Computed values

Q: What does PBEsol give for HfAl3B8 (P6/mmm, hexagonal)?
A: The crystallographic density Dx is 5.445 g/cm³, the nearest-neighbor distance averaged over all atoms is 1.953 Å, the cell length a is 6.063 Å, the c-axis lattice parameter is 3.313 Å, the average distance between Hf and its 12 nearest neighbours is 2.429 Å and the average distance between Al and its 12 nearest neighbours is 2.404 Å.

Q: What does PBE give for C15 ZrFe2 (Fd-3m)?
A: The computed bandgap energy is 0.0 eV.

Q: What does r²SCAN+rVV10 give for Rb2La2TiS6 (P-31m, trigonal)?
A: The crystallographic density Dx is 3.55 g/cm³ and the cohesive energy Ec is 4.92 eV/atom.

Task: estimate the PBEsol result for Sr2AsBr (R-3m).
Answer: enthalpy of formation -1.6 eV/atom

Q: What does r²SCAN+rVV10 give for SrPd3O4 (Pm-3n, cubic)?
A: The crystallographic density Dx is 7.92 g/cm³, the E_compound − E_competing phases is -99 meV/atom, the cohesive energy Ec is 4.69 eV/atom and the N(EF) is 0.13 per eV per atom.

Q: What does r²SCAN give for CaIrPtB2 (F222)?
A: The bulk modulus B0 is 170 GPa.

Task: estimate the HSE06 result for PdHfF8 (C2/m, monoclinic).
Answer: computed lowest direct bandgap 2.92 eV

Q: What does r²SCAN give for rhombohedral GeTe (-1.2% biaxial strain in the (0001) plane)?
A: The mean atomic volume is 28 Å3/atom.
In experiments on unstrained GeTe (Fm-3m), the volume is 27.16 Å³/atom (diffraction).

Q: What does r²SCAN give for LaAgF4 (P2_1/m, monoclinic)?
A: The crystallographic density Dx is 6.06 g/cm³, the E_compound − E_competing phases is 36 meV/atom and the cohesive energy Ec is 5.07 eV/atom.

Task: estimate the PBE result for MgSeO4 (Cmcm).
Answer: mean atomic volume 13 Å3/atom

Task: estimate the LDA result for IrCuAl2 (P-6m2).
Answer: enthalpy of formation -0.4 eV/atom

Q: What does r²SCAN give for KPt6TlB2 (P6/mmm, hexagonal)?
A: The mean atomic volume is 16 Å3/atom.

Task: estimate the PBE+D3 result for Cs2SnI6 (Fm-3m) (-0.5% biaxial strain in the (110) plane).
Answer: E(ε) − E(0) 0.173 meV/atom and average in-plane normal stress (+ tensile, − compressive) -0.123 GPa

Task: estimate the GW (G0W0 from PBE) result for tetragonal BaO2 (I4/mmm) (+3% shear strain between [110] and [001]).
Answer: computed bandgap energy 3.9 eV

Task: estimate the r²SCAN+rVV10 result for Na4P2S7 (Fmm2, orthorhombic).
Answer: mean atomic volume 22 Å3/atom

Q: What does r²SCAN give for AlB2-type YB2 (at 12 GPa)?
A: The DOS near EF (about ±0.2 eV) is 0.280 states/eV per atom and the average electron speed at the Fermi level is 6.582 10⁵ m/s.

Q: What does r²SCAN+rVV10 give for ZnBr3Cl (P2_1/m, monoclinic)?
A: The mean atomic volume is 28 Å3/atom.

Q: What does PET-OMAD-S (machine-learned potential) give for RuMoN (I-4m2)?
A: The mean atomic volume is 12 Å3/atom.

Task: estimate the r²SCAN result for W2O3Br4 (C2/m) (remark: the magnetic order is undecided).
Answer: magnetic moment 0.2 μB/atom

Task: estimate the r²SCAN+rVV10 result for BaCu2ThSe4 (P-3m1, trigonal).
Answer: crystallographic density Dx 6.49 g/cm³, E_compound − E_competing phases 186 meV/atom and cohesive energy Ec 4.74 eV/atom

Q: What does r²SCAN give for YIrSn (P-62m, hexagonal)?
A: The N(EF) is 0.80 per eV per atom.

Q: What does AM05 give for BaMg2Bi2 (P-3m1)?
A: The bulk modulus B0 is 36 GPa.

Q: What does r²SCAN give for Li7Zn6BeN7 (R3, rhombohedral)?
A: The minimum vertical gap Eg,dir of the model's initial r²SCAN bands is 1.52 eV.

Q: What does HSE06 give for RuPo2 (P-31m)?
A: The computed bandgap energy is 0.1 eV.